Q: What does SCAN+rVV10 give for trigonal Ge₂SSe₂Te (#156)?
A: The formation energy per atom is -0.08 eV/atom.

Q: What does BEEF-vdW give for tetragonal La₄CuZn (#123)?
A: The formation energy per atom is -0.17 eV/atom.

Task: estimate the r²SCAN result for tetragonal BaZrWN₄ (#82).
Answer: formation energy per atom -1.17 eV/atom

Task: estimate the r²SCAN+U result for monoclinic CaNiAs₂O₇ (#14).
Answer: formation energy per atom -1.88 eV/atom

Q: What does r²SCAN give for tetragonal CrRuIr₆ (#123)?
A: The formation energy per atom is -0.13 eV/atom.

Q: What does r²SCAN+rVV10 give for demicheleite-(Br) (bismuth thiobromide)?
A: The formation energy per atom is -0.66 eV/atom.
In the lab, BiSBr (Pnma) shows a formation enthalpy of -168 kJ/mol (at 298 K, from decomposition pressures).

Q: What does r²SCAN give for tetragonal Li₈Ge (#139)?
A: The formation energy per atom is -0.14 eV/atom.

Q: What does r²SCAN give for monoclinic Ba₆PtAu₂ (#14)?
A: The formation energy per atom is -0.61 eV/atom.

Task: estimate the r²SCAN result for GaGe2Si4As (R3m).
Answer: formation energy per atom -0.09 eV/atom

Task: estimate the LDA result for BaPdAgGa (R3m) (remark: doubtful: it includes the strain energy of another functional's geometry).
Answer: formation energy per atom -0.45 eV/atom

Q: What does HSE give for orthorhombic PdAuAgIn (#47) (remark: doubtful: it includes the strain energy of another functional's geometry)?
A: The formation energy per atom is -0.36 eV/atom.

Task: estimate the LDA result for Li3InAl2Se6 (I-4) (remark: doubtful: it includes the strain energy of another functional's geometry).
Answer: formation energy per atom -1.00 eV/atom

Q: What does r²SCAN+rVV10 give for tetragonal YPd₆Al (#123) (remark: doubtful: it includes the strain energy of another functional's geometry)?
A: The formation energy per atom is -0.74 eV/atom.

Q: What does r²SCAN give for orthorhombic Y₃MnB₇ (#63)?
A: The formation energy per atom is -0.63 eV/atom.

Task: estimate the HSE result for hexagonal TiAu₅ (#189).
Answer: formation energy per atom -0.17 eV/atom

Task: estimate the r²SCAN result for hexagonal BaLa₅Sn₃ (#193).
Answer: formation energy per atom -0.70 eV/atom

Task: estimate the r²SCAN result for Sr2Rh4InGe3 (P-4m2).
Answer: formation energy per atom -0.72 eV/atom

Task: estimate the r²SCAN result for cubic Ba₂PrRuO₆ (#225).
Answer: formation energy per atom -2.62 eV/atom

Q: What does vdW-DF3-opt2 give for rhombohedral As₃Te₂ (#166)?
A: The formation energy per atom is 0.05 eV/atom.

Task: estimate the GGA-PBEsol result for monoclinic BaN₃Cl (#11).
Answer: formation energy per atom -1.01 eV/atom

Q: What does r²SCAN give for Ca2LuCu2Si2S (R-3m)?
A: The formation energy per atom is -1.03 eV/atom.

Q: What does r²SCAN+rVV10 give for cubic Cd₄TeSe₃ (#215)?
A: The formation energy per atom is -0.66 eV/atom.

Task: estimate the r²SCAN+SOC result for Sn2TeS3 (R-3m).
Answer: formation energy per atom -0.39 eV/atom

Task: estimate the r²SCAN+rVV10 result for monoclinic NaSrGaP₂ (#12).
Answer: formation energy per atom -0.76 eV/atom

Task: estimate the GGA-PBE result for Cs3Bi2Br9 (P-3m1).
Answer: formation energy per atom -1.27 eV/atom

Task: estimate the r²SCAN result for triclinic CuZn₃InS₅ (#1).
Answer: formation energy per atom -0.83 eV/atom

Task: estimate the r²SCAN result for triclinic CrSi₄P₄ (#1).
Answer: formation energy per atom -0.21 eV/atom

Task: estimate the r²SCAN result for orthorhombic Cu₂SiS₃ (#44).
Answer: formation energy per atom -0.56 eV/atom

Task: estimate the r²SCAN result for monoclinic TiP₂O₇ (titanium diphosphate) (#14).
Answer: formation energy per atom -2.69 eV/atom

Task: estimate the optPBE-vdW result for LiAgSi2 (P-6m2).
Answer: formation energy per atom 0.57 eV/atom

Task: estimate the rSCAN result for monoclinic Rb₂Na₃Br₅ (#12) (remark: doubtful: it includes the strain energy of another functional's geometry).
Answer: formation energy per atom -1.93 eV/atom

Q: What does r²SCANh give for Cs2HgSe2 (Pbam)?
A: The formation energy per atom is -1.08 eV/atom.